DFT results

We ran r²SCAN on SrCuSi [P6̄m2, No. 187] and found that its elastic constant (C11) is 110 GPa, its elastic constant (C12) is 62.1 GPa, its elastic constant (C13) is 32.9 GPa, its elastic constant (C33) is 98.0 GPa and its elastic constant (C44) is 31.7 GPa.
We ran r2SCAN+rVV10 on antifluorite K₂IrCl₆ and found that its magnetisation is 0.053 T and its spin polarisation at Fermi level is -100 %.
When AuFeClBr₃ [P1, No. 1] is calculated with r²SCAN, the largest spin moment on one atom is 3.793 μB.
When BaAu₂In₂ [C2/m, No. 12] is calculated with r²SCAN, the mean Bader basin volume (Ba) is 27.9 Å³, the mean Bader basin volume (Au) is 28.6 Å³ and the mean Bader basin volume (In) is 25.0 Å³.
We ran r²SCAN on BaAgBr₆ [R3̄m, No. 166] (remark: without LO-TO splitting) and found that its highest zone-center phonon is 183 cm⁻¹.
When cubic elpasolite Rb₂NaHoF₆ is calculated with r²SCAN, the field gradient Vzz (Rb) is 0.00 ×10²¹ V/m², the field gradient Vzz (Na) is 0.00 ×10²¹ V/m² and the field gradient Vzz (Ho) is 0.00 ×10²¹ V/m².
We ran r2SCAN+U on alpha-Sr2VO4 [I4/mmm] and found that its volume is 13.3 Å³ per atom. In the lab, it shows a volume of 13.22 Å³/atom (diffraction).
When BaIn₂SnO₆ [R3̄, No. 148] is calculated with GGA-PBEsol, the bulk modulus is 90 GPa.
When Ba₄Th₃PuN₈ [R3̄m, No. 166] is calculated with r²SCAN, the magnetisation is 0.15 T.
We ran r2SCAN+rVV10 on C₇H₈Cl₃N₄ORe [P1̄, No. 2] and found that its nearest neighbours (C–H) is 1.08 Å, its nearest neighbours (C–N) is 1.34 Å, its nearest neighbours (Re–O) is 1.67 Å and its nearest neighbours (Re–Cl) is 2.36 Å.
We ran r²SCAN on Zn3GaAlSe6 [R3] and found that its largest shear thickness coupling k2 is 0.3 %, its largest clamped film e31f is 0.08 C/m² and its largest harvesting figure is 0.08 GPa.
We ran r²SCAN on PrCo₉Si₄ [I4/mcm, No. 140] and found that its resistivity times mean free path along worst axis is 29.8 ×10⁻¹⁶ Ω m² and its spin polarisation of current is 95 %.